rock salt LaO
functional: linear response in r2SCAN
r2SCAN electron-phonon coupling strength: 1.09
experimental value: electron–phonon coupling constant = 0.68 (polycrystal, by McMillan's formula, McMillan equation)

W2B (I4/m)
functional: linear response in r2SCAN
r2SCAN electron-phonon coupling strength: 0.69